B2NP [Amm2] was studied in GFN1-xTB (tight binding), where its lowest optical-branch frequency at the BZ center (negative for an imaginary mode) equals 349.4 cm⁻¹.
As measured, SiO2 (amorphous, fused quartz) at ambient pressure has a thermal conductivity of 1.38 W/(m K) (300 K). As measured, SiO2 (low quartz, P3121) at ambient pressure has a thermal conductivity of 10.4 W/(m K) (single crystal, along c, 298 K). As measured, SiO2 (α-quartz, P3121) at ambient pressure has a thermal conductivity of 6.5 W/(m K) (single crystal, in the basal plane). Within DFT-PBEsol, beta-cristobalite SiO2 [I-42d] (at 2 GPa) is found to have a lowest optical-branch frequency at the BZ center (negative for an imaginary mode) of 162.2 cm⁻¹, a lattice thermal conductivity (κxx + κyy + κzz)/3 at 300 K of 16.56 W m⁻¹ K⁻¹, a lattice contribution to the thermal conductivity normal to the c axis at 300 K of 17.52 W m⁻¹ K⁻¹, a κph ∥ c at 300 K of 14.66 W m⁻¹ K⁻¹ and a mean phonon thermal conductivity κph at 300 K, excluding phonon-isotope scattering of 16.60 W m⁻¹ K⁻¹.
AlPSe4 [I-4] was studied in PET-OMat-S (machine-learned potential), where its lowest optical-branch frequency at the BZ center (negative for an imaginary mode) equals 48.21 cm⁻¹, its lattice thermal conductivity (κxx + κyy + κzz)/3 at 300 K equals 2.668 W m⁻¹ K⁻¹, its lattice contribution to the thermal conductivity normal to the c axis at 300 K equals 2.567 W m⁻¹ K⁻¹, its κph ∥ c at 300 K equals 2.872 W m⁻¹ K⁻¹ and its mean phonon thermal conductivity κph at 300 K, excluding phonon-isotope scattering equals 2.719 W m⁻¹ K⁻¹.
YBi2O4F [P4/mmm] was studied in DFT-PBEsol, where its lowest optical-branch frequency at the BZ center (negative for an imaginary mode) equals -96.28 cm⁻¹.
AlNbCO [P3m1] was studied in MACE-MPA-0 (machine-learned potential), where its lowest optical-branch frequency at the BZ center (negative for an imaginary mode) equals 81.46 cm⁻¹.
Al3N2P [Imm2] was studied in DFT-PBEsol, where its lowest optical-branch frequency at the BZ center (negative for an imaginary mode) equals 179.7 cm⁻¹.
MgB2 [P6/mmm] (on the lattice of LuB2) was studied in DFT-PBEsol, where its lowest optical-branch frequency at the BZ center (negative for an imaginary mode) equals 272.7 cm⁻¹.
2H delafossite CuInO2 was studied in DFT-PBEsol, where its lowest optical-branch frequency at the BZ center (negative for an imaginary mode) equals 36.91 cm⁻¹, its lattice thermal conductivity (κxx + κyy + κzz)/3 at 300 K equals 25.72 W m⁻¹ K⁻¹, its lattice contribution to the thermal conductivity normal to the c axis at 300 K equals 21.81 W m⁻¹ K⁻¹, its κph ∥ c at 300 K equals 33.54 W m⁻¹ K⁻¹ and its mean phonon thermal conductivity κph at 300 K, excluding phonon-isotope scattering equals 26.24 W m⁻¹ K⁻¹.
Na3As-type Na3P (+2% biaxial strain in the (0001) plane, other dimensions held) was studied in PET-MAD-S 1.6 (machine-learned potential), where its lowest optical-branch frequency at the BZ center (negative for an imaginary mode) equals -40.54 cm⁻¹.
hexagonal close-packed Re (-3% biaxial strain in the (10-10) plane) was studied in PET-MAD-S 1.6 (machine-learned potential), where its lowest optical-branch frequency at the BZ center (negative for an imaginary mode) equals 136.4 cm⁻¹.
Within SevenNet-0 (machine-learned potential), InAuPdAg [P3m1] is found to have a lowest optical-branch frequency at the BZ center (negative for an imaginary mode) of 76.15 cm⁻¹.
Ti3Sb [Pm-3n] was studied in DFT-PBE, where its lowest optical-branch frequency at the BZ center (negative for an imaginary mode) equals 93.19 cm⁻¹.
HfZrSe4 [P-3m1] (+1.2% shear strain between [1-100] and [11-20]) was studied in PET-OMAD-S+D3(BJ) (machine-learned potential), where its lowest optical-branch frequency at the BZ center (negative for an imaginary mode) equals 35.14 cm⁻¹.
Within EAM (force field), Ta2PtAl5 [P4/mmm] (remark: doubtful: it relaxed to a cell whose proportions differ from the given one's by over 8%) is found to have a lowest optical-branch frequency at the BZ center (negative for an imaginary mode) of 54.62 cm⁻¹.
NaN3 [R-3m] was studied in PET-OMAD-S (machine-learned potential), where its lowest optical-branch frequency at the BZ center (negative for an imaginary mode) equals 118.8 cm⁻¹.
IrCu [P-6m2] was studied in PET-OMat-S (machine-learned potential), where its lowest optical-branch frequency at the BZ center (negative for an imaginary mode) equals 95.05 cm⁻¹.
LiN3 [R-3m] was studied in SevenNet-l3i5 (machine-learned potential), where its lowest optical-branch frequency at the BZ center (negative for an imaginary mode) equals 127.1 cm⁻¹.
TiSiO4 [F-43m] was studied in MACE-MPA-0 (machine-learned potential), where its lowest optical-branch frequency at the BZ center (negative for an imaginary mode) equals -58.03 cm⁻¹.
cubic ReO3 [Pm-3m] (at 5 GPa) was studied in DFT-PBEsol, where its lowest optical-branch frequency at the BZ center (negative for an imaginary mode) equals 364.0 cm⁻¹.
Within DFT-PBEsol, NaInSe2 [R-3m] is found to have a lowest optical-branch frequency at the BZ center (negative for an imaginary mode) of 93.47 cm⁻¹, a lattice thermal conductivity (κxx + κyy + κzz)/3 at 300 K of 1.843 W m⁻¹ K⁻¹, a lattice contribution to the thermal conductivity normal to the c axis at 300 K of 2.252 W m⁻¹ K⁻¹, a κph ∥ c at 300 K of 1.026 W m⁻¹ K⁻¹ and a mean phonon thermal conductivity κph at 300 K, excluding phonon-isotope scattering of 1.852 W m⁻¹ K⁻¹.
Within DFT-r2SCAN, WNb2CN2 [P-6m2] is found to have a lowest optical-branch frequency at the BZ center (negative for an imaginary mode) of 131.6 cm⁻¹.
Within DFT-PBEsol, Al3PSb2 [I-4m2] is found to have a lowest optical-branch frequency at the BZ center (negative for an imaginary mode) of 58.97 cm⁻¹, a lattice thermal conductivity (κxx + κyy + κzz)/3 at 300 K of 23.08 W m⁻¹ K⁻¹, a lattice contribution to the thermal conductivity normal to the c axis at 300 K of 26.09 W m⁻¹ K⁻¹ and a mean phonon thermal conductivity κph at 300 K, excluding phonon-isotope scattering of 23.41 W m⁻¹ K⁻¹.
Experimentally, unstrained NbB2 (P6/mmm) has an electron–phonon coupling constant of 0.36 (polycrystal, by McMillan's formula, McMillan formula from calorimetric Tc and Debye temperature). hexagonal NbB2 (-2% uniaxial strain along [11-20]) was studied in DFT-PBEsol, where its lowest optical-branch frequency at the BZ center (negative for an imaginary mode) equals 420.8 cm⁻¹, its λep equals 0.676 and its electronic mean free path at T = 300 K equals 7.712 nm.
hcp Mg [P63/mmc] (+1.5% biaxial strain in the (0001) plane, other dimensions held) was studied in EAM (force field), where its lowest optical-branch frequency at the BZ center (negative for an imaginary mode) equals 110.7 cm⁻¹.
Within DFT-PBE, cubic KTaO3 (-4.5% uniaxial strain along [111], other dimensions held) (remark: doubtful) is found to have a lowest optical-branch frequency at the BZ center (negative for an imaginary mode) of 104.1 cm⁻¹.
Within MACE-MPA-0 (machine-learned potential), Ge3Hf2SnO9 [P3m1] is found to have a lowest optical-branch frequency at the BZ center (negative for an imaginary mode) of 74.89 cm⁻¹.
cubic BAs (+3.6% uniaxial strain along [111]) was studied in PBE+D3, where its lowest optical-branch frequency at the BZ center (negative for an imaginary mode) equals 646.9 cm⁻¹.
TaNb2 [Fd-3m] (on the lattice of TaV2) was studied in PET-MAD-S 1.6 (machine-learned potential), where its lowest optical-branch frequency at the BZ center (negative for an imaginary mode) equals 164.7 cm⁻¹.
Within DFT-r2SCAN, Zr3CN2 [I4/mmm] is found to have a lowest optical-branch frequency at the BZ center (negative for an imaginary mode) of 175.8 cm⁻¹.
NaO4I [I4_1/a] (-2.4% uniaxial strain along [110]) was studied in DFT (LDA), where its lowest optical-branch frequency at the BZ center (negative for an imaginary mode) equals 89.65 cm⁻¹.
VW3N4 [P-6m2] was studied in DFT-r2SCAN, where its lowest optical-branch frequency at the BZ center (negative for an imaginary mode) equals 81.19 cm⁻¹.
Within DFT-r2SCAN, TaIrCo2 [P4/mmm] is found to have a lowest optical-branch frequency at the BZ center (negative for an imaginary mode) of 128.9 cm⁻¹.